## MnFeSn4 (#97)
DFT-r2SCAN results
mean Bader basin volume (Mn): 13.5 Å³
mean Bader basin volume (Fe): 14.3 Å³
mean Bader basin volume (Sn): 23.0 Å³

## SrBi2B4O10 (#2)
DFT-r2SCAN results
distance to the next valence band: 0.09 eV

## BaAu3Sn (I4mm), 119Sn Mössbauer spectrum
DFT-r2SCAN results
isomer shift against CaSnO3 or SnO2 (Sn): 1.89 mm/s
quadrupole splitting (Sn): 0.10 mm/s
field gradient Vzz (Sn): -1.23 ×10²¹ V/m²
field gradient's asymmetry (Sn): 0.00

## Mg5Ag2 (#72)
DFT-r2SCAN results
interband ε2 (0.5 eV): 93
interband ε2 (0.75 eV): 45
interband ε2 (1 eV): 25
interband ε2 (1.25 eV): 22
interband ε2 (1.5 eV): 21
interband ε2 (2 eV): 13

## amorphous La2Si2O7, Si-on-O antisite defect (SiO)
DFT-HSE06 results
remark: this method missed its lab check; a learned potential made the glass; only 2 of 6 sites gave a value
standard deviation over sites of the vertical level above valence band (charge +2 to +1): 0.01 eV

## wurtzite-stannite Cu2ZnGeS4 (Pmn21)
DFT-r2SCAN results
calculated band gap: 0.9 eV
experiment: band gap 2.02 eV (wurtz-stannite, 300 K, indirect, average or recommended value)

## LaFeSi (#62)
DFT-r2SCAN results
field gradient Vzz (La): 12.5 ×10²¹ V/m²
field gradient's asymmetry (La): 0.84
quadrupole coupling size (La): 62.2 MHz
highest NQR line (La): 12.3 MHz
field gradient Vzz (Fe): 3.29 ×10²¹ V/m²
field gradient's asymmetry (Fe): 0.46

## C6H14Cl2N2O2Zn (P-1)
r2SCAN+rVV10 results
hole mass (at 20° from the normal to the ab plane): 9.1 m_e
hole mass (at 20° from [1−10]): 33 m_e

## MnTa4C2S4 (P2/m)
DFT-r2SCAN results
log moment slope with log volume: 0.32
hydrostatic bulk modulus: 121 GPa

## Ba3(PSe4)(PO4) (#2), negative charge carriers (e⁻)
HSE06 + SOC results
highest power factor over relaxation time (300 K): 7.4 ×10¹⁰ W/(m K² s)
highest power factor over relaxation time (600 K): 14 ×10¹⁰ W/(m K² s)
highest power factor over relaxation time (900 K): 18 ×10¹⁰ W/(m K² s)

## AgIn5Se4S4 (#111)
r2SCAN+rVV10 and r2SCAN results
strongest Raman line: 204 cm-1
strongest Raman line percent of area: 56
strongest Raman line efficiency: 6600 ×10⁻⁹ per cm per sr
total Raman efficiency: 12000 ×10⁻⁹ per cm per sr
mean electronic permittivity: 6.58

## Zr9VO20 (#1)
r2SCAN+U results
Curie temperature: 0.31 K
mean field temperature: 0.57 K
Curie Weiss temperature: 0.57 K
magnon bandwidth: 0.50 meV
spin wave stiffness: 1.0 meV Å²
exchange stiffness: 0.00 pJ/m

## Nd2Tl (#194)
DFT-r2SCAN results
mean Bader charge (Nd): 0.96 e
mean Bader charge (Tl): -1.91 e

## TiCrRuGa (#216)
DFT-r2SCAN results
remark: metallic, and in good metals electrons carry most of the heat
bulk over shear modulus: 1.79
longitudinal sound speed: 6.30 km/s
transverse sound speed: 3.57 km/s
mean sound speed: 3.97 km/s
Debye temperature: 489 K
minimum lattice thermal conductivity: 1.3 W/(m K)

## Y9Mg5Ni4 (P4/mmm)
DFT-r2SCAN results
mean Bader charge (Y): 1.24 e
mean Bader charge (Mg): -0.30 e
mean Bader charge (Ni): -2.42 e

## LaInTe2 (#38)
HSE06 + SOC results
undoped conductivity over relaxation time (300 K): 0.0011 ×10¹⁸ per Ω m s
undoped conductivity over relaxation time (600 K): 0.15 ×10¹⁸ per Ω m s
undoped conductivity over relaxation time (900 K): 1.0 ×10¹⁸ per Ω m s

## Ir2Ga (#10)
DFT-r2SCAN results
states at the Fermi level per eV per atom of its element (Ir 5d): 0.55
states at the Fermi level per eV per atom of its element (Ga 4s): 0.037
states at the Fermi level per eV per atom of its element (Ga 4p): 0.11

## Cu3Be (#123)
DFT-r2SCAN results
net magnetic moment: 0.0 μB/atom

## Nb3Cr3N (#227)
DFT-r2SCAN results
bulk modulus: 214 GPa

## β-Ge3N4 (P63/m)
DFT (LDA) results
volume: 12 Å³/atom

## Cd4SSeTe2 (#166), at 1.5 GPa
DFT-PBEsol results
volume: 23 Å³/atom

## Cd2Hg5Te7 (#119), neutral Hg monovacancy (VHg) (site 3 of 3), 28-atom cell
DFT-HSE06 results
remark: doubtful: the moment doesn't fit the electron count, so bands are partly filled on this k-mesh
calculated widest gap near the Fermi level: 0.346 eV
calculated gap between filled and empty levels: 0.000 eV
net spin moment of the cell: 0.750 μB
largest spin moment on one atom: 0.126 μB

## PtAl2 (#139)
DFT-r2SCAN results
volume: 15 Å³/atom
experiment: PtAl2 (Fm-3m): volume 17.20 Å³/atom (diffraction)

## Ca3TeO6 (#146)
DFT-r2SCAN results
bulk over shear modulus: 1.90
longitudinal sound speed: 6.73 km/s
transverse sound speed: 3.74 km/s
mean sound speed: 4.17 km/s
Debye temperature: 522 K
minimum lattice thermal conductivity: 1.4 W/(m K)